tetragonal NbSr$_{2}$O$_{4}$ (I4/mmm) by GGA-PBEsol => density 5.50 g/cm³, energy above competing phases 27 meV/atom, states at Fermi level 0.36 per eV per atom
rhombohedral germanium telluride (11$\bar{2}$0) grown on ruthenium diantimonide (010) by r²SCAN+rVV10 => work of separation 1.02 J/m², shortest distance across 2.68 Å, interface dipole -0.24 eV
CsTeSe3 (P21/c) by r²SCAN+rVV10 with independent particles and HSE06's gap, where absorption reaches 1 per μm (remark: by direct transitions alone, 0.40 eV above the indirect gap) => photon energy at which absorption reaches 1 per μm 1.71 eV
orthorhombic Ni$_{2}$SrAsN (Cmcm) by r²SCAN => volume 15 Å³/atom
hexagonal Pd$_{5}$Sr (P6/mmm) by r²SCAN+rVV10 => density 9.39 g/cm³, energy above competing phases -5 meV/atom, cohesive energy 4.39 eV/atom, states at Fermi level 0.85 per eV per atom; vs measured: density 9.266 g/cm³ (Cu5Ca type)
trigonal TiTlNaF$_{6}$ (P312) by HSE06 => computed least direct gap 5.06 eV, computed band gap with spin-orbit coupling 4.96 eV, computed least direct gap with spin-orbit coupling 5.04 eV
hexagonal InPdDy (20$\bar{2}$1) surface (P$\bar{6}$2m) by r²SCAN => surface energy 1.2 J/m2
niobium digermanide contact on boron arsenide (110) by r²SCAN => interface energy 1.47 J/m²
tetragonal Sn$_{3}$AlZr$_{12}$ (P4/mmm) by r²SCAN => shear modulus 43.7 GPa, Young's modulus 115 GPa, Poisson ratio 0.32, density 6.98 g/cm³, hydrostatic bulk modulus 104 GPa, universal anisotropy index 2.9
orthorhombic ZrSrO$_{3}$ (Cmcm) by r²SCAN => energy above hull 7 meV/atom, cohesive energy 6.79 eV/atom, density 5.41 g/cm³; vs measured: ZrSrO3 (Pnma): density 5.45 g/cm³
orthorhombic Ti$_{2}$FeSi$_{2}$ (Immm) by LDA (remark: doubtful: it includes the strain energy of another functional's geometry) => energy of formation -0.8 eV/atom
orthorhombic NiAgSbS$_{3}$ (P2$_{1}$2$_{1}$2$_{1}$), interstitial H (H$_{\mathrm{i}}$) by HSE06 => transition level above valence band (+1/-1) 1.25 eV, transition level below conduction band (+1/-1) 0.47 eV
Dy1 Ge2 Rh2 (#139), (1 0 1) slab, outermost layer Rh, subsurface Ge and, on the other side, outermost layer Dy, subsurface Rh by r²SCAN => mean surface energy 1.69 J/m², mean tensile surface stress averaged over directions 1.0 N/m
thortveitite-type Sc$_{2}$Si$_{2}$O$_{7}$ by r²SCAN => specific heat at 300 K 0.709 J/(g K)
hexagonal AlRu$_{3}$La$_{2}$ (P6$_{3}$/mmc) by r²SCAN => plasma frequency 3.39 eV, rms Fermi velocity 3.41 ×10⁵ m/s, resistivity times mean free path 15.9 ×10⁻¹⁶ Ω m², lowest plasma frequency 2.95 eV, highest plasma frequency 3.59 eV, resistivity times mean free path along best axis 14.2 ×10⁻¹⁶ Ω m²
tetragonal RuNb$_{2}$Ta (P4/mmm) by r²SCAN => states at the Fermi level 0.46 per eV per atom
m-HfO$_{2}$, Au substituting for Hf (Au$_{\mathrm{Hf}}$) by r²SCAN with HSE06 band edges => emission width at 300 K (hole capture at charge -2) 0.66 eV
Mn2OsC6As6 (P-31m) by revTPSS => density of states within about 0.4 eV of the Fermi level 0.162 states/eV per atom, spin polarisation near the Fermi level 53.37 %, largest spin moment on one atom 4.154 μB
tetragonal SnSc$_{5}$Si$_{2}$ (I4/mcm) by r²SCAN => mean field temperature 44 K, Curie Weiss temperature 41 K
tetragonal ZnAu$_{9}$Mg$_{2}$ (P4/mmm), neutral interstitial B (B$_{\mathrm{i}}$), 24-atom simulation cell, with respect to the elemental phases by r²SCAN => defect formation energy 2.0 eV
hexagonal CrHf$_{6}$Si$_{2}$ (P$\bar{6}$2m) by r²SCAN => resistivity times mean free path along worst axis 36.4 ×10⁻¹⁶ Ω m²
ZnLaSn (P4/nmm) by HSE06 => density of states within about 0.2 eV of the Fermi level 0.432 states/eV per atom
triclinic C$_{14}$H$_{15}$NO$_{6}$ (P$\bar{1}$) by r²SCAN+SOC => valence spin splitting 0.00 meV, valence spin splitting coefficient α 0.00 eV Å, conduction spin splitting 0.00 meV, conduction spin splitting coefficient α 0.00 eV Å
CeScSi-type TiGdGe by r²SCAN => magnetisation 1.63 T, spin polarisation at Fermi level 38 %; vs measured: saturation moment per atom 2.333 μB (polycrystal, 10 K, saturation magnetisation)